Computed values

Crystal & Symmetry & Case & Functional & Volume [Å³ per atom] & experimental value \\
\hline
iron arsenide FeAs$_{2}$ & Pnnm & at a pressure of 20 GPa & PET-OMAD-S (machine-learned potential) & 13.3 & FeAs2 (Pnnm) at ambient pressure: volume = 15.24 Å³/atom (diffraction) \\
calcium magnesium antimonide CaMg$_{2}$Sb$_{2}$ & P-3m1 & - & PET-OMAD-S+D3(BJ) (machine-learned potential) & 26.3 & volume = 28.51 Å³/atom (diffraction) \\
SnMg$_{3}$Br$_{6}$Cl$_{2}$ & P-3m1 & - & r2SCAN+rVV10 & 27.3 & - \\
Pd5AgSe & P4/mmm & - & r2SCAN & 16.2 & - \\
NaAgSb & F-43m & - & r2SCAN & 24.5 & - \\
zinc-blende ZnS & F-43m & - & PBEsol & 19.3 & volume = 19.84 Å³/atom (diffraction) \\
MgSO$_{4}$ & I-4 & - & PBE & 17.9 & MgSO4 (Pnma): volume = 11.35 Å³/atom (293 K, diffraction) \\
Ta-Mo compound TaMo$_{3}$ & P4/mmm & - & PET-OMat-S (machine-learned potential) & 16.3 & - \\
barium magnesium hydride Ba$_{6}$Mg$_{7}$H$_{26}$ & Immm & - & r2SCAN & 13.1 & - \\
Ir-Ga compound IrGa$_{3}$ & P6$_{3}$/mmc & - & r2SCAN & 15.9 & - \\
Sc$_{3}$Ni$_{2}$B$_{2}$N$_{3}$ & I4/mmm & - & r2SCAN & 10.3 & - \\
β-Sn & - & - & PBE & 28.4 & volume = 27.06 Å³/atom (298 K, diffraction) \\
Zr-Os compound Zr$_{5}$Os & C2/m & - & r2SCAN+rVV10 & 21.0 & - \\
NaGe$_{2}$H$_{3}$O & P-3m1 & - & r2SCAN+rVV10 & 14.6 & - \\
Nb$_{4}$CN$_{3}$ & P4/mmm & - & PBEsol & 10.6 & - \\
yttrium scandium aluminum nitride YScAlN$_{3}$ & P3m1 & -2% isotropic strain within the (0001) plane & SevenNet-l3i5 (machine-learned potential) & 11.2 & - \\